Computed values

| compound | symmetry | system | functional | remark | result | lab value |
|---|---|---|---|---|---|---|
| KSnSb | P63mc | - | HSE06 | - | calculated bandgap energy 0.7 eV | band gap 0.54 eV (powder, diffuse reflectance) |
| Cs3Sb | #194 | - | TASK | doubtful | hole conductivity effective mass (directional harmonic mean) 1.887 mₑ | - |
| SrGaGe2 | #164 | - | r²SCAN | - | crystal density 5.23 g/cm^3; E_coh 3.56 eV/atom; density of states at the Fermi energy 0.13 per eV per atom | - |
| MoVC2 | #166 | - | optB88-vdW | - | average DOS within approximately ±0.2 eV of the Fermi level 0.589 states/eV per atom; mean magnitude of the group velocity on the Fermi surface 4.944 10⁵ m/s | - |
| Na2LiGe | F-43m | - | r²SCAN | - | V/N 21 Å^3/atom | - |
| CaZn2As2 | #164 | at 4 GPa | GGA-PBEsol | doubtful | average electron effective mass 0.29 mₑ | - |
| K2Te | Fm-3m | +2% uniaxial strain along [001] | GGA-PBE | - | average electron effective mass 0.30 mₑ | - |
| fcc Ir | - | -1.5% biaxial strain in the (001) plane | r²SCAN | - | bulk resistivity at room temperature 4 μΩ cm | unstrained Ir (Fm-3m): resistivity 4.7 μΩ cm (polycrystal, 273 K, handbook value) |
| LuFeSn | #216 | - | r²SCAN | - | crystal density 8.62 g/cm^3; energy above the lowest-energy combination of other phases 336 meV per atom; E_coh 4.20 eV/atom; density of states at the Fermi energy 1.19 per eV per atom | - |
| V3H2 | #12 | - | r²SCAN | - | total magnetic moment per atom 0.0 μB/atom | - |
| Mo | #229 | - | GGA-PBEsol | - | average DOS within approximately ±0.4 eV of the Fermi level 0.649 states/eV per atom; Hill-averaged shear modulus GH 125.4 GPa; Hill Young's modulus EH 327.4 GPa; stiffness matrix element C11 493.7 GPa; stiffness matrix element C12 174.7 GPa; stiffness matrix element C44 106.6 GPa | shear modulus 126 GPa (polycrystal, 293 K), Young's modulus 324 GPa (bcc), C11 460 GPa (bcc), C12 176 GPa (single crystal, 293 K, ultrasonic), C44 110 GPa (single crystal, 293 K, ultrasonic) |
| ZnSiN2 | #166 | - | PBEsol on HSE06 bands+SOC | doubtful | orientation-averaged electron mobility at 300 K 138.6 cm²/(V s); electron mobility in the ab plane at 300 K 134.2 cm²/(V s); electron mobility along the c axis at 300 K 147.5 cm²/(V s); electron mobility at 300 K averaged over directions in the strained plane 134.2 cm²/(V s); 300 K electron mobility, perpendicular to the plane of strain 147.5 cm²/(V s) | - |
| LiCo(SO4)F | #2 | - | r²SCAN+U | - | Li-induced volumetric strain with respect to the empty framework 7.0 %; average voltage for complete lithium deintercalation 4.84 V; avg. E_bind of Li in the lattice 4.84 eV/atom; decomposition energy after full lithium extraction (negative if stable) 34 meV per atom; energy above hull after full Li removal 34 meV per atom | - |
| Lu2Ni2Al | Immm | - | r²SCAN | - | V/N 17 Å^3/atom | - |
| CsSr2ReO6 | #4 | - | r²SCAN | - | crystal density 6.25 g/cm^3; E_coh 5.36 eV/atom | - |
| 4H-NbSe2 | - | two-dimensional structure, 2 layers | rev-vdW-DF2 | doubtful: the k-mesh, or the interpolation on it, may be too coarse | cleavage energy Ecl 0.4 J/m^2 | - |
| GeSb2Se4 | #160 | - | HSEsol | - | calculated minimum direct energy gap 0.489 eV | - |
| NaCrH4 | #146 | - | r²SCAN | - | calculated min. direct gap 2.42 eV | - |
| CsFeO2 | #122 | double counting: following, kelvin: 600 | PBEsol+DMFT at 600 K, paramagnetic | - | DMFT gap in the paramagnetic phase 3.9 eV; largest screened local moment along one axis from paramagnetic DMFT 4.6 μ_B; maximum DMFT instantaneous local moment √⟨m_z²⟩ 4.67 μ_B | - |
| KLi2Fe6Ge4 | P6/mmm | - | r²SCAN | - | crystal density 5.51 g/cm^3; E_coh 3.47 eV/atom; density of states at the Fermi energy 0.252 per eV per atom | - |
| B3 ZnO | - | - | HSE06@PBE | - | calculated bandgap energy 2.5 eV | band gap 3.27 eV (zinc blende) |
| CuZnSeBr | Pmmn | - | HSE06+D3 | - | calculated min. direct gap 1.33 eV; crystal density 5.46 g/cm^3; energy above the lowest-energy combination of other phases 68 meV per atom | - |
| BaLaSbSe | #216 | - | r²SCAN | - | crystal density 5.46 g/cm^3; energy above the lowest-energy combination of other phases 77 meV per atom; E_coh 4.64 eV/atom | - |
| PdMgF6 | #148 | - | PET-OMAD-S (machine-learned potential) | - | stiffness matrix element C44 48.07 GPa; VRH Poisson's ratio 0.159; vL (polycrystal) 4.170 km s⁻¹; isotropic aggregate VS 2.656 km s⁻¹; Debye characteristic temperature from elastic data 376.8 K | - |